Calculated properties

PBEsol+DMFT gives CoNi4 (110) [I4/m, No. 87] (11.6 Å thick) an electronic heat capacity coefficient of 133.05 mJ/(mol K²).
Measurements on MoP (P-6m2) find a Sommerfeld coefficient of 2.38 mJ/(mol K²) (from the heat capacity, on a single crystal). PBEsol+DMFT predicts that MoP [Cmcm, No. 63] has an electronic heat capacity coefficient of 3.110 mJ/(mol K²).
PBEsol+DMFT predicts that hexagonal CoS (10-10) (8.6 Å thick) has an electronic heat capacity coefficient of 7.058 mJ/(mol K²).
PBEsol+DMFT predicts that Zr2Rh [I4/mmm] has an electronic heat capacity coefficient of 5.565 mJ/(mol K²).